DFT results

We ran DFT (r2SCAN) on NaTl-type LiCd (Fd-3m) and found that its ΔHf is -0.26 eV atom⁻¹.
When wurtzite ZnS (-2% axial strain in the [0001] direction) is calculated with DFT (r2SCAN), the direction-averaged hole mass mh (harmonic mean) is 0.451 mₑ. When unstrained ZnS (P63mc) is measured, the hole mass is 1.4 m_e (along c, top).
We ran r2SCAN+rVV10 on antifluorite Mg2C and found that its incompressibility is 100 GPa. Experimentally, it has a bulk modulus of 87 GPa (cubic).
We ran MACE-MPA-0 (machine-learned potential) on Ti2CuAl (#139) and found that its minimum optical phonon frequency ω_min at the Γ point (imaginary modes negative) is 148.1 cm⁻¹.
When RuPo2 (Pa-3) is calculated with r2SCAN+rVV10, the average volume per atom is 24.6 Å3/atom.
We ran PBEsol on HSE06 bands + spin-orbit coupling on HfSiC2 (#156) (-1.6% (0001) biaxial strain) and found that its directionally averaged electron mobility at 300 K is 516.3 cm² V⁻¹ s⁻¹, its mean electron mobility in the plane of strain at 300 K is 713.0 cm² V⁻¹ s⁻¹, its cross-plane electron mobility (normal to the strained plane, 300 K) is 123.0 cm² V⁻¹ s⁻¹, its one-third of the trace of the hole mobility tensor at 300 K is 140.5 cm² V⁻¹ s⁻¹, its μh (strain-plane average, 300 K) is 172.3 cm² V⁻¹ s⁻¹ and its hole drift mobility perpendicular to the plane of strain (T = 300 K) is 77.00 cm² V⁻¹ s⁻¹.
When half-Heusler NbFeSb (P = 3 GPa) is calculated with hybrid DFT (HSE06), the theoretical minimum direct band gap is 2.060 eV.
When SbOCl (#12) is calculated with DFT (r2SCAN), the magnetic moment is 0.00 μB per atom.
When Li2BiInTe4 (#121) is calculated with r2SCAN+rVV10, the ΔHf is -0.55 eV atom⁻¹.
We ran r2SCAN+rVV10 on ThPtC6 (#191) and found that its ΔHf is -0.20 eV atom⁻¹.
When SmNbO4 (#15) is calculated with PET-OMat corrected by r2SCAN, by classical dynamics, the Ea for O diffusion (2% O-site vacancies, DFT-corrected MLIP-MD) is 0.49 eV, the log10 of the O tracer diffusion coefficient (or its upper bound) at 1200 K with 2% O vacancies, from MD with a DFT-corrected potential is -6.81 cm²/s and the log O-ion conductivity (or upper bound) at 1200 K with 2% O vacancies is -1.42 log₁₀ of S/cm.
We ran DFT (r2SCAN) on FeO2 (Ima2) and found that its ΔHf is -1.13 eV atom⁻¹.